Q: What does r2SCAN give for orthorhombic LaTaPt2Sn2 (Pmn21)?
A: The electron density of states mass is 1.7 m_e, the effective density of conduction states at 300 K is 5.5e+19 per cm³, the distance to the next conduction band is 0.00 eV, the hole mass is 0.90 m_e, the hole density of states mass is 1.8 m_e and the effective density of valence states at 300 K is 6e+19 per cm³.

Task: estimate the r2SCAN+rVV10 result for orthorhombic La3ScS6 (Pnnm) (NM calculation).
Answer: volume 23.4 Å³/atom

Q: What does r2SCAN give for SrAu4Zn (P-6m2)?
A: The magnetic moment is 0.00 μB/atom.

Q: What does r2SCAN give for cubic V12Ir3Rh (Fm-3)?
A: The volume is 13.5 Å³/atom.

Task: estimate the HSE06 + spin-orbit coupling result for electrons in ZnBe3Te4 (P-43m).
Answer: Seebeck coefficient at 300 K (doping 1e+18 per cm³) -501 μV/K, Seebeck coefficient at 300 K (doping 1e+19 per cm³) -316 μV/K, Seebeck coefficient at 300 K (doping 1e+20 per cm³) -158 μV/K and Seebeck coefficient at 300 K (doping 1e+21 per cm³) -42 μV/K

Q: What does r2SCAN give for NaMn2Cr3S8 (R3m)?
A: The energy above hull is 56 meV/atom, the cohesive energy is 4.00 eV/atom and the density is 3.41 g/cm³.

Task: estimate the HSE06 result for monoclinic Eu2Cu(SO4)2(OH)4 (P21/c).
Answer: calculated band gap 1.46 eV

Task: estimate the r2SCAN result for orthorhombic La3AuZn3 (Imm2).
Answer: plasma frequency 2.98 eV, rms Fermi velocity 3.02 ×10⁵ m/s, resistivity times mean free path 18.6 ×10⁻¹⁶ Ω m², lowest plasma frequency 2.41 eV, highest plasma frequency 3.35 eV and resistivity times mean free path along best axis 14.5 ×10⁻¹⁶ Ω m²

Task: estimate the PBEsol result for M-type LuTaO4 (C2/c) (+1% biaxial strain in the (100) plane).
Answer: hole mass (harmonic mean over directions) 1.734 m_e, energy relative to the unstrained cell 2.211 meV/atom and mean in-plane stress, positive in tension 3.310 GPa

Task: estimate the PBEsol result for orthorhombic Fe3Co3PdNi5 (Pmm2).
Answer: density of states within about 0.4 eV of the Fermi level 0.844 states/eV per atom, spin polarisation near the Fermi level -50.34 % and largest spin moment on one atom 2.806 μB

Task: estimate the r2SCAN result for rhombohedral GeTa(PO4)3 (R3c).
Answer: hole mass (in the ab plane) 2.6 m_e and hole mass (along c) 5.7 m_e

Task: estimate the r2SCAN result for rhombohedral CaIr3Si7 (R-3c) (remark: metallic, and in good metals electrons carry most of the heat).
Answer: bulk over shear modulus 1.76, longitudinal sound speed 6.21 km/s, transverse sound speed 3.53 km/s, mean sound speed 3.93 km/s, Debye temperature 472 K and minimum lattice thermal conductivity 1.2 W/(m K)

Q: What does HSE06 give for Sb on Sn's site next to a vacancy of Sn in rutile SnO2 (P42/mnm) (remark: Sb_Sn–v_Sn(+1) can rearrange into a lower defect; the host may rearrange around Sb_Sn–v_Sn(+1); Sb_Sn–v_Sn can rearrange into a lower defect; v_Sn(0) can rearrange into a lower defect; the host may rearrange around v_Sn(0); v_Sn can rearrange into a lower defect)?
A: The binding energy (positive if they attract) (Fermi level at the valence band's top) is 0.61 eV.

Task: estimate the r2SCAN result for oP10-FeB4 ((001)-plane biaxial strain: -1.5%).
Answer: longest distance from B to its first shell of neighbours 2.111 Å and strain normal to the (001) plane 0.908 %

Q: What does r2SCAN give for amorphous Mo0.79W0.21 (remark: a learned potential made the glass; some cells are partly ordered; not converged)?
A: The thermopower at 300 K is 1.6 μV/K.

Q: What does r2SCAN give for monoclinic Ti4Co2In5 (P2/m)?
A: The log moment slope with log volume is 3.61 and the hydrostatic bulk modulus is 103 GPa.

Task: estimate the r2SCAN result for AgSiTeO6 (C2/c).
Answer: bulk over shear modulus 2.31, longitudinal sound speed 5.86 km/s, transverse sound speed 3.07 km/s, mean sound speed 3.43 km/s, Debye temperature 455 K and minimum lattice thermal conductivity 1.3 W/(m K)

Task: estimate the HSE06 result for a W-for-Fe substitution (site 4 of 5) in monoclinic Fe7Pt3Ni2 (P2/m) (1-in-14 replacement) (remark: doubtful: the cells may be in different spin or electronic states, so their differences needn't come from the stated change).
Answer: substitution energy 1.63 eV

Q: What does HSE06 give for monoclinic Sr3Cu3(PO4)4 (C2/c)?
A: The electronic permittivity is 2.82, the refractive index is 1.68, the birefringence is 0.056, the reflectance below the gap is 0.064 and the electronic polarisability is 30.9 Å³ per formula unit.

Task: estimate the r2SCAN result for cubic MnSi (Pm-3m).
Answer: volume 10.6 Å³/atom
In experiments on MnSi (P213), the volume is 11.82 Å³/atom (diffraction).

Task: estimate the r2SCAN + spin-orbit coupling result for MnPdCu2 (Pmmn).
Answer: orbital moments (spins along b, Cu) 0.004 μB and orbital moments (spins along a, Cu) 0.006 μB

Task: estimate the r2SCAN result for ZrTiFe2 (Fm-3m).
Answer: electrons per atom (filled shells, Zr 4d) 3.3, band centre from the Fermi level (filled shells, Zr 4d) -2.21 eV, electrons per atom (filled shells, Ti 3d) 2.9, band centre from the Fermi level (filled shells, Ti 3d) -1.69 eV, electrons per atom (filled shells, Fe 3d) 6.8 and band centre from the Fermi level (filled shells, Fe 3d) -1.98 eV

Q: What does r2SCAN give for hexagonal Mg3RhAu2In3 (P-62m)?
A: The states at Fermi level with spin-orbit coupling is 0.34 per eV per atom.

Q: What does r2SCAN+rVV10 give for the HfN (100)–1L-ZrNCl interface?
A: The unrelaxed work of separation is 1.476 J/m², the spacing is 2.709 Å, the work function of the contact is 2.257 eV and the change of vacuum level on adding the sheet is 2.198 eV.